First-principles data

Experimentally, GaI3O9 (P63) has a volume of 14.56 Å³/atom (290 K, diffraction). DFT-LDA gives GaI3O9 in P6_3, hexagonal (remark: doubtful: it relaxed to a cell whose proportions differ from the given one's by over 8%) a volume of 13.4 Å³/atom.
Measurements on Na3InP2 (P21/c) find a volume of 22.15 Å³/atom (diffraction). r²SCAN predicts that Na3InP2 in I-42d has a volume of 23.1 Å³/atom.
PBE0 predicts that Ca6Zr5TiF36 in P-3m1, trigonal has a volume of 19.2 Å³/atom.
As measured, In (I4/mmm) has a volume of 25.49 Å³/atom (diffraction). GGA-PBEsol gives bcc indium a volume of 25.8 Å³/atom.
r2SCAN+rVV10 predicts that CdTi(BO3)2 in R-3c has a volume of 10.1 Å³/atom.
r²SCAN gives LiZn2AlS4 in Pc, monoclinic a volume of 19.6 Å³/atom.
In the lab, unstrained BPO4 (I-4) shows a volume of 10.38 Å³/atom (diffraction). r²SCAN predicts that cristobalite-type boron phosphate in I-4, tetragonal (+1% biaxial strain in the (110) plane) has a volume of 10.7 Å³/atom.
r²SCAN predicts that lithium zinc vanadate in P4_122, tetragonal has a volume of 10.0 Å³/atom.
Experimentally, NO2 (P21/c) has a volume of 13.54 Å³/atom (228 K, diffraction). r2SCAN+D4 gives nitrogen dioxide in R-3m, rhombohedral a volume of 12.1 Å³/atom.
As measured, LiBiO2 (Ibam) has a volume of 14.51 Å³/atom (diffraction). r²SCAN gives LiBiO2 in Ibam, orthorhombic a volume of 14.3 Å³/atom.
r²SCAN predicts that Li5Tm3Mg2N6 in C2, monoclinic has a volume of 10.9 Å³/atom.
When Bi2Te3 (R-3m) is measured, the volume is 33.95 Å³/atom (diffraction). GGA-PBE predicts that Bi2Te3 in R-3m has a volume of 36.9 Å³/atom.
Experimentally, MgSiO3 (Pbcn) has a volume of 10.75 Å³/atom (diffraction). r²SCAN predicts that protoenstatite (magnesium metasilicate) has a volume of 10.7 Å³/atom.
Experimentally, TiO2 (P42/mnm) has a volume of 10.41 Å³/atom (diffraction). GGA-PBE predicts that rutile TiO2 in P42/mnm (no spin) has a volume of 10.7 Å³/atom.
In the lab, LuTl3 (Pm-3m) shows a volume of 25.18 Å³/atom (diffraction). PET-OMAD-S (machine-learned potential) gives LuTl3 in Pm-3m, cubic a volume of 25.3 Å³/atom.
r²SCAN predicts that Hf3TcNi2Sb3 in Imm2, orthorhombic has a volume of 19.6 Å³/atom.
GGA-PBE predicts that AcPt in Fm-3m, cubic has a volume of 30.1 Å³/atom.
r²SCAN predicts that Ti2VCo3B3 in Amm2, orthorhombic has a volume of 10.0 Å³/atom.
GGA-PBEsol gives SrMg2N2 in P-3m1, trigonal (-0.8% uniaxial strain along [11-20]) a volume of 14.2 Å³/atom.
HSE predicts that BeSiF6 in R-3 has a volume of 9.5 Å³/atom.
r2SCAN+rVV10 predicts that La4SnSe3 in Pm-3m, cubic has a volume of 30.1 Å³/atom.
As measured, LuAsO4 (I41/amd) has a volume of 12.53 Å³/atom (diffraction). r²SCAN predicts that xenotime-type lutetium arsenate has a volume of 12.6 Å³/atom.
r²SCAN gives ZrTaCN in P4/mmm, tetragonal a volume of 11.6 Å³/atom.
r²SCAN gives LaNi3Mn4O12 in P1, triclinic a volume of 10.7 Å³/atom.